{"formula": "MnCdZnO3", "sg": "P-3m1", "case": "on the lattice of MgCdZnO3", "xc": "hybrid DFT (HSE06)", "maximum local spin moment [Bohr magnetons]": 4.419}
{"formula": "Y2Ru2O7", "sg": "Fd-3m", "case": "-1% uniaxial strain along [001]", "xc": "hybrid DFT (HSE06)", "remark": "doubtful: the cells may be in different spin or electronic states, so their differences needn't come from the stated change", "maximum local spin moment [Bohr magnetons]": 0.065, "lab value": "unstrained Y2Ru2O7 (cubic pyrochlore, Fd-3m): ordered moment 1.36 μB (for Ru, neutron powder diffraction)"}
{"formula": "MoInF6", "sg": "R-3, no. 148", "xc": "vdW-DF-C09", "maximum local spin moment [Bohr magnetons]": 2.392}
{"formula": "defect chalcopyrite MnGa2Se4", "case": "ε_biax = -1.2% in the (001) plane", "xc": "hybrid DFT (HSE06)", "maximum local spin moment [Bohr magnetons]": 4.543, "elastic strain energy [meV/atom]": 1.016, "average in-plane stress (tensile positive) [GPa]": -0.541, "lab value": "unstrained MnGa2Se4 (I-4): ordered moment 4.8 μB (for Mn, neutron powder diffraction at 4.2 and 3 K)"}